{"compound": "monoclinic Zn₅S₂SeTe₂", "space_group": "Cm", "system": "(001)-plane biaxial strain: +2%, cell clamped out of plane", "method": "HSE06", "computed smallest valence-to-conduction band gap at the same k-point [eV]": 1.847, "strain-induced change in total energy [meV per atom]": 7.828, "average in-plane normal stress (+ tensile, − compressive) [GPa]": 2.506}
{"compound": "rhombohedral AlSCl", "space_group": "R3m", "system": "uniaxial strain ∥ [112̄0]: +1.6%, transverse dimensions constant", "method": "HSE06+D3", "computed smallest valence-to-conduction band gap at the same k-point [eV]": 5.068, "50th-percentile optical transition energy [eV]": 9.358, "strain-induced change in total energy [meV per atom]": 1.630, "σ_uniaxial (tensile > 0) [GPa]": 1.384}
{"compound": "hexagonal RbICl₂", "space_group": "P6₃/mmc", "system": "using the KICl₂ cell parameters", "method": "r²SCAN", "computed smallest valence-to-conduction band gap at the same k-point [eV]": 2.424}
{"compound": "Tl2PdCl3Br", "space_group": "Amm2", "system": "+1.6% uniaxial strain along [001]", "method": "DSH+SOC", "computed smallest valence-to-conduction band gap at the same k-point [eV]": 3.854}
{"compound": "tetragonal MgScAlTe₄", "space_group": "I4̄", "system": "uniaxial strain ∥ [110]: +1%, transverse dimensions constant", "method": "TASK", "computed smallest valence-to-conduction band gap at the same k-point [eV]": 2.635}
{"compound": "monoclinic LuAuSSe", "space_group": "C2/m", "method": "HSE06", "computed smallest valence-to-conduction band gap at the same k-point [eV]": 1.889}
{"compound": "LiSnN", "space_group": "P63mc", "system": "on the lattice of LiGeN", "method": "HSE06", "computed smallest valence-to-conduction band gap at the same k-point [eV]": 1.676}
{"compound": "monoclinic Sr₆AsP₂At₃", "space_group": "C2/m", "method": "r2SCANh", "computed smallest valence-to-conduction band gap at the same k-point [eV]": 2.533}
{"compound": "monoclinic C₁₈H₈N₄O₂", "space_group": "P2₁/c", "method": "TASK", "computed smallest valence-to-conduction band gap at the same k-point [eV]": 1.629}
{"compound": "rhombohedral LaAlO3", "space_group": "R-3c", "system": "+2.4% biaxial strain in the (10-10) plane, other dimensions held", "method": "HSE06", "computed smallest valence-to-conduction band gap at the same k-point [eV]": 5.262, "expt.": "unstrained LaAlO3 (R-3c): band gap = 5.6 eV (single crystal, optical measurement)"}
{"compound": "orthorhombic AgCd₂GaSe₄", "space_group": "Pmn2₁", "system": "using the AgCd₂GaS₄ cell parameters", "method": "HISS", "computed smallest valence-to-conduction band gap at the same k-point [eV]": 2.348, "expt.": "unstrained AgCd2GaSe4 (Pmn21): band gap = 1.7 eV (293 K, optical absorption edge)"}
{"compound": "rhombohedral GaAl₆P₄As₃", "space_group": "R3m", "system": "under biaxial strain of -2% in the (112̄0) plane", "method": "r2SCANh", "computed smallest valence-to-conduction band gap at the same k-point [eV]": 2.450}